Simulation summary

Q: What does rev-vdW-DF2 give for In₈Te₂Se₃S₃ (Cm) (remark: doubtful: the gap is so narrow that the bands may be inverted)?
A: The hole mass (harmonic mean over directions) is 0.149 m_e.

Task: estimate the DFT-PBEsol result for ZnCdS₂ (P3m1) (-1% [0001] uniaxial strain).
Answer: hole mass (harmonic mean over directions) 0.424 m_e, energy relative to the unstrained cell 0.719 meV/atom and uniaxial stress, positive in tension -0.973 GPa

Q: What does DFT-PBEsol give for WBeO₄ (F4̄3m) (remark: doubtful)?
A: The hole mass (harmonic mean over directions) is 2.250 m_e.

Task: estimate the DFT-r2SCAN result for cristobalite-type BPO₄ (biaxially strained by +1% in the (001) plane) (remark: doubtful).
Answer: hole mass (harmonic mean over directions) 3.649 m_e

Task: estimate the PBE+D3 result for CaMg2N2 (P-3m1).
Answer: hole mass (harmonic mean over directions) 0.431 m_e

Q: What does DFT-r2SCAN give for LaPbAlSnO6 (F-43m)?
A: The hole mass (harmonic mean over directions) is 1.163 m_e.

Task: estimate the DFT-r2SCAN result for BiLi₂Na (Fm3̄m) (cell parameters taken from NaLi₂Sb).
Answer: hole mass (harmonic mean over directions) 0.188 m_e

Q: What does DFT-PBE give for Si₂GeO₆ (C2) (remark: doubtful)?
A: The hole mass (harmonic mean over directions) is 3.528 m_e.

Task: estimate the PW91 result for GaAlIn₂Lu₂N₆ (Pm).
Answer: hole mass (harmonic mean over directions) 0.671 m_e

Q: What does DFT-PBEsol give for Al₂PAs (P4̄m2)?
A: The hole mass (harmonic mean over directions) is 0.281 m_e, the shear modulus (Hill average) is 42.73 GPa, the Young's modulus (Hill average) is 108.7 GPa, the elastic constant C11 is 145.1 GPa and the elastic constant C12 is 33.47 GPa.

Q: What does DFT-PBE give for AlGa₂InO₆ (Cm) (biaxially strained by -0.8% in the (001) plane) (remark: doubtful)?
A: The hole mass (harmonic mean over directions) is 3.262 m_e.

Task: estimate the WC result for c-BN.
Answer: hole mass (harmonic mean over directions) 0.522 m_e

Task: estimate the DFT-PBE result for SnGe₃Si₂N₈ (Imm2) (+2% biaxial strain in (001), no Poisson relaxation) (remark: doubtful).
Answer: hole mass (harmonic mean over directions) 0.942 m_e

Task: estimate the PW91 result for sphalerite-type CdTe (under 4 GPa pressure).
Answer: hole mass (harmonic mean over directions) 0.169 m_e
Experimentally, CdTe (F-43m) at ambient pressure has a hole mass of 0.72 mₑ (of the heavy hole).

Q: What does r²SCAN+SOC give for GaScN₂ (P3m1)?
A: The hole mass (harmonic mean over directions) is 2.300 m_e.

Task: estimate the WC result for zinc-blende GaSb (F-43m) (at 2 GPa) (remark: doubtful: the gap is so narrow that the bands may be inverted).
Answer: hole mass (harmonic mean over directions) 0.036 m_e
Experimentally, GaSb (F-43m) at ambient pressure has a hole mass of 0.06 m_e (smallest effective mass).

Task: estimate the DFT-PBEsol result for RbO3Cl (R3m).
Answer: hole mass (harmonic mean over directions) 3.114 m_e

Task: estimate the r²SCAN+D3(BJ) result for gamma-CuI.
Answer: hole mass (harmonic mean over directions) 0.460 m_e
Experiment gives it a hole mass of 1.4 m_e (from emission band temperature shift, exciton-electron collision emission).

Q: What does DFT-PBE give for TlGaF4 (I-4m2)?
A: The hole mass (harmonic mean over directions) is 1.507 m_e.

Task: estimate the RPBE result for zinc blende GaAs.
Answer: hole mass (harmonic mean over directions) 0.080 m_e
Experiment gives it a hole mass of 0.5 m_e (298 K).

Q: What does DFT (LDA) give for Rb₂Te (Fm3̄m) (cell parameters taken from Rb₂Se) (remark: doubtful)?
A: The hole mass (harmonic mean over directions) is 1.629 m_e.

Task: estimate the r²SCAN+rVV10 result for AlGaSc₂O₆ (R3) (remark: doubtful).
Answer: hole mass (harmonic mean over directions) 1.103 m_e

Task: estimate the DFT-PBEsol result for HgZn3Te4 (Cm).
Answer: hole mass (harmonic mean over directions) 0.151 m_e

Q: What does DFT-PBEsol give for Hf₂LaRbO₆ (Amm2)?
A: The hole mass (harmonic mean over directions) is 1.341 m_e.